Task: estimate the r2SCAN result for Sr<sub>2</sub>MgIn<sub>3</sub>Sn<sub>4</sub> in P-4m2, #115.
Answer: V/N 30 Å3/atom

Task: estimate the MACE-MPA-0 (machine-learned potential) result for Ag<sub>2</sub>HgGeS<sub>4</sub> in I-4, #82.
Answer: V/N 24 Å3/atom

Q: What does PBEsol give for HfPbGe<sub>2</sub>O<sub>8</sub> in C2/m, #12?
A: The V/N is 11 Å3/atom.

Task: estimate the r2SCAN result for Cs<sub>2</sub>HPO<sub>3</sub> in Pnma, #62.
Answer: V/N 21 Å3/atom

Q: What does r2SCAN give for PtInAl in Pnma, #62?
A: The V/N is 18 Å3/atom.

Q: What does r2SCAN give for mayenite electride (Ca<sub>6</sub>Al<sub>7</sub>O<sub>16</sub>)?
A: The V/N is 15 Å3/atom.
When it is measured, the volume is 14.79 Å³/atom (diffraction).

Task: estimate the r2SCAN result for L10 PtPd.
Answer: V/N 15 Å3/atom

Q: What does r2SCAN+U give for Fe2Mo3O8 in P63mc?
A: The V/N is 11 Å3/atom.
In experiments on it, the volume is 11.20 Å³/atom (diffraction).

Task: estimate the PET-MAD-S 1.6 (machine-learned potential) result for BaLiPt in P4/nmm, #129.
Answer: V/N 25 Å3/atom

Q: What does r2SCAN give for Ba2N2F in C2/c?
A: The V/N is 20 Å3/atom.

Task: estimate the MACE-MPA-0 (machine-learned potential) result for Lu<sub>2</sub>PdAg in P4/mmm, #123.
Answer: V/N 22 Å3/atom

Task: estimate the r2SCAN+rVV10 result for C<sub>13</sub>H<sub>9</sub>BrF<sub>3</sub>N in P2<sub>1</sub>/m, #11.
Answer: V/N 10 Å3/atom

Q: What does PBEsol give for Ti2NbCo6Ga3 in Immm?
A: The V/N is 12 Å3/atom.

Q: What does MACE-MPA-0 (machine-learned potential) give for Y<sub>6</sub>NiGe<sub>2</sub> in P-62m, #189?
A: The V/N is 25 Å3/atom.

Q: What does r2SCAN give for SrB<sub>2</sub>O<sub>4</sub> in Cccm, #66?
A: The V/N is 11 Å3/atom.
In experiments on SrB2O4 (Pbcn), the volume is 12.26 Å³/atom (293 K, diffraction).

Task: estimate the r2SCAN result for CuSn<sub>2</sub> in Pnma, #62.
Answer: V/N 21 Å3/atom

Task: estimate the r2SCANh result for LaOs2 in P63/mmc.
Answer: V/N 19 Å3/atom
In the lab, LaOs2 (Fd-3m) shows a volume of 19.29 Å³/atom (diffraction).

Q: What does r2SCAN give for HfPt5Ge in P4/mmm?
A: The V/N is 16 Å3/atom.

Task: estimate the r2SCAN+rVV10 result for Na<sub>2</sub>PuCl<sub>5</sub> in Cmcm, #63.
Answer: V/N 30 Å3/atom

Task: estimate the r2SCAN+rVV10 result for HgZn<sub>2</sub>Te<sub>3</sub> in Cc, #9.
Answer: V/N 30 Å3/atom

Q: What does r2SCAN+SOC give for BaIr2Cu in R3m (-2.4% biaxial strain in the (0001) plane)?
A: The V/N is 22 Å3/atom.

Task: estimate the PBEsol result for Si.
Answer: V/N 20 Å3/atom
In experiments on it, the volume is 20.02 Å³/atom (300 K, diffraction).

Q: What does r2SCAN give for BaPtI<sub>6</sub> in C2/c, #15?
A: The V/N is 41 Å3/atom.

Task: estimate the AM05 result for wurtzite SiGe in P63mc (at 4 GPa).
Answer: V/N 21 Å3/atom